Computed values

a hybrid's calculation of manganese's light (HSE06 ΔSCF on r2SCAN+U's structure, scaled to measurement) predicts that rhombohedral ordered MgTe0.25Se0.75 (space group R3m) has an energy of Mn²⁺'s emission of 2.222 eV. r2SCAN+U predicts that Tl4Mn3InF12 (space group Im-3m) has a magnetic moment of 0.00 μB per atom.